First-principles data

When SrCdCu$_{4}$O$_{6}$ [Pmm2] is calculated with PBEsol, the electronic density of states near the Fermi level (within about 0.4 eV) is 0.294 states/eV per atom.
We ran r2SCAN on largely disordered BeZn on amorphous ZrO2 with 7 O/nm² between them (remark: a learned potential made the glass) and found that its vacuum work function of the electrode cleaved from the insulator is 4.663 eV.
We ran r2SCAN+rVV10 on Cu$_{2}$Pd$_{3}$Te$_{4}$ [P4mm] and found that its formation energy per atom is -0.19 eV/atom.
When GeW$_{2}$O$_{6}$ [Pm] is calculated with r2SCAN, the volumetric mass density is 6.60 g/cm3, the ΔE vs. competing phases is 67 meV per atom, the cohesion energy is 6.10 eV/atom and the density of states at the Fermi energy is 0.06 per eV per atom.
When ordered Nb$_{2}$Se$_{1.5}$S$_{1.5}$ [Pm] (1 + 1 superlattice) is calculated with GFN1-xTB (tight binding) (remark: doubtful: the cell's symmetry or starting geometry may have kept it from a lower structure), the electronic density of states near the Fermi level (within about 0.4 eV) is 1.053 states/eV per atom.
We ran r2SCAN+rVV10 on Mg3SiPo [R-3m] and found that its modulus of rigidity (G) is 18 GPa and its Young modulus is 45 GPa.
We ran r2SCAN on TiSnS$_{2}$ [R$\bar{3}$m] (remark: metallic, and in good metals electrons carry most of the heat) and found that its ratio of bulk to shear moduli (K/G) is 2.46, its longitudinal sound velocity is 4.66 km/s, its shear sound velocity is 2.39 km/s, its average elastic wave velocity v$_{m}$ is 2.68 km/s, its Debye temperature is 288 K and its κ$_{L}$,min is 0.69 W/m-K.
We ran r2SCAN+rVV10 on rhombohedral CuFeO$_{2}$(01$\bar{1}$2) with a cubic ThP(100) overlayer (remark: this method failed a lab check: work of separation) and found that its ideal work of separation (W$_{sep}$) is 2.06 J/m2.
We ran r2SCAN with HSE06 band edges on O vacancy in BiInO3 [Pna21] (site 4a at 0.17 0.16 0.23, in the growth that favours it most) (remark: further charges may be stable) and found that its defect formation energy with E$_{F}$ halfway between the VBM and CBM is 1.64 eV.
We ran r2SCAN shifted to the HSE06 gap on Bi6TeO12 [R-3] and found that its n(E ⊥ c) at 589 nm is 2.36 and its refractive index at 589 nm for light polarized along c is 2.45.
We ran r2SCAN+U on SrCaFe(PO4)2 [P-1] (at 300 K) and found that its lattice thermal conductivity along the a axis is 2.1 W/m-K, its κ$_{L}$ along b is 2.0 W/m-K and its lattice thermal conductivity along the c axis is 1.9 W/m-K.
When Ni$_{5}$In$_{3}$Sn$_{2}$ [Cmcm] is calculated with r2SCAN, the ρλ along the worst axis is 23.0 ×10⁻¹⁶ Ω m².
When ScWIr6 [P4/mmm] is calculated with r2SCAN, the ρλ along the worst axis is 12.6 ×10⁻¹⁶ Ω m².
We ran r2SCAN on VCoIrZn [F$\bar{4}$3m] and found that its V-3d N(E$_{F}$) per eV per V atom is 0.75, its Co-3d N(E$_{F}$) per eV per Co atom is 0.38, its Ir-5d N(E$_{F}$) per eV per Ir atom is 0.26 and its Zn-3d N(E$_{F}$) per eV per Zn atom is 0.011.
When RbCrSnS$_{4}$ [Pm] is calculated with r2SCAN+rVV10, the average Bader volume of Rb is 27.8 Å3, the average Bader volume of Cr is 9.9 Å3, the average Bader volume of Sn is 14.2 Å3 and the average Bader volume of S is 28.5 Å3.
We ran r2SCAN on Co$_{4}$Ge$_{6}$SnSi [Cm] and found that its volume per atom is 14.5 Å³/atom.
When tetragonal GeO$_{2}$(110) with a cubic Pt(111) overlayer, coincidence cell 3 is calculated with r2SCAN+rVV10 (remark: this method failed a lab check: work of separation), the ideal work of separation (W$_{sep}$) is 1.13 J/m2.
When Ca$_{4}$Ag$_{3}$F$_{12}$ [Im$\bar{3}$] is calculated with r2SCAN, the density of states at the Fermi level is 0.79 per eV per atom.
We ran HSE06 on RbPbBi [Imm2] and found that its calculated E$_{g}$^SOC is 0.00 eV.
We ran rVV10 on TaWV$_{2}$S$_{8}$ [Pmm2] (+2.4% biaxial strain in the (010) plane, other dimensions held) and found that its lowest zone-center optical phonon frequency (negative if imaginary) is 20.79 cm-1.
When SrYAgTe2Se [Cmcm] (at 300 K) is calculated with r2SCAN+rVV10, the frequency ω at which the normalized cumulative κ$_{L}$ reaches 50% is 33 cm-1 and the frequency ω at which the normalized cumulative κ$_{L}$ reaches 90% is 98 cm-1.
When the Ti$_{2}$Ga$_{3}$ (310) surface [P4/m] is calculated with r2SCAN, the surface energy is 1.61 J/m2.
When Ni$_{3}$CuAl$_{2}$ [Cmmm] is calculated with r2SCAN, the ratio of absorption cross-section to particle volume for a small sphere suspended in water at wavelengths of 400 to 700 nm is 21 μm²/μm³ and the ratio of absorption cross-section to particle volume for a small sphere suspended in water at wavelengths of 700 to 1350 nm is 4.6 μm²/μm³.
We ran HSE06 on Au$_{2}$B$_{2}$SeS$_{3}$ [C2] and found that its calculated E$_{g}$ (direct) is 2.45 eV, its calculated E$_{g}$^SOC is 2.10 eV and its calculated smallest same-k valence-to-conduction gap with SOC is 2.36 eV.
When Ce3Ru2In3 [C2/m] is calculated with r2SCAN, the logarithmic volume derivative of the magnetic moment is -0.44 and the bulk modulus of elasticity is 66.9 GPa.
We ran HSE06 + SOC on negative charge carriers (e⁻) in Cu$_{2}$CdSnSe$_{2}$S$_{2}$ [C2] and found that its Seebeck coefficient at 600 K and a carrier concentration of 1e+18 cm⁻³ is -318 μV K⁻¹, its Seebeck coefficient at 600 K and a carrier concentration of 1e+19 cm⁻³ is -144 μV K⁻¹ and its Seebeck coefficient at 600 K and a carrier concentration of 1e+20 cm⁻³ is -50 μV K⁻¹.
When HoMg [Pm$\bar{3}$m] is calculated with r2SCAN, the wavelength at the reflectance minimum is 480 nm and the dip reflectivity R$_{dip}$ is 51 %.
When vanadium at the lanthanum position in La$_{2}$GeI$_{2}$ [R$\bar{3}$m] is calculated with r2SCAN+rVV10 with HSE06 band edges (remark: further charges may be stable), the ZPL energy for hole capture by the 0 charge state is 0.36 eV, the Franck–Condon shift for hole capture at charge 0 is 0.21 eV, the mean energy of the phonons coupled to hole capture by a centre of charge 0 is 17 meV, the lower-bound estimate of the Huang–Rhys parameter S for hole trapping in charge state 0 is 12.6 and the classical barrier height E$_{b}$ for nonradiative h⁺ capture at q = 0 is 0.02 eV.
When L12 TiPd$_{3}$ is calculated with MEAM (force field), the volume per atom is 14.9 Å³/atom. As measured, TiPd3 (Pm-3m) has a volume of 13.94 Å³/atom (diffraction).
When ordered Mg$_{0.5}$Zn$_{0.5}$O [P$\bar{6}$m2] is calculated with r2SCAN, the volume per atom is 11.2 Å³/atom.
When rhombohedral nickel(II) selenide is calculated with r2SCAN, the electric field gradient V$_{zz}$ at Ni is -5.06 ×10²¹ V/m², the EFG asymmetry parameter η at the Ni site is 0.19, the size of the Ni NMR quadrupolar coupling C$_{Q}$ is 19.8 MHz, the highest Ni NQR frequency is 9.97 MHz, the electric field gradient V$_{zz}$ at Se is -1.70 ×10²¹ V/m² and the EFG asymmetry parameter η at the Se site is 0.96.
We ran HSE06 on a neutral iridium-on-tellurium antisite defect in IrAsTe [P2$_{1}$3] (48-atom cell, from the pure elements) (remark: doubtful: it includes the strain energy of another functional's geometry) and found that its defect formation enthalpy ΔH$_{f}$ is 3.73 eV.